We ran r²SCAN+rVV10 on GaAlTe$_{2}$ in Cm and found that its volume is 31.0 Å³/atom.

When LiMgAs in F-43m is calculated with LDA, the volume is 18.8 Å³/atom.

We ran r²SCAN on Na$_{5}$CN$_{2}$ in R-3m and found that its volume is 23.9 Å³/atom.

When carbon in R-3m is calculated with LDA, the volume is 8.8 Å³/atom. Experiment gives C (Fd-3m) a volume of 5.67 Å³/atom (283 K, diffraction).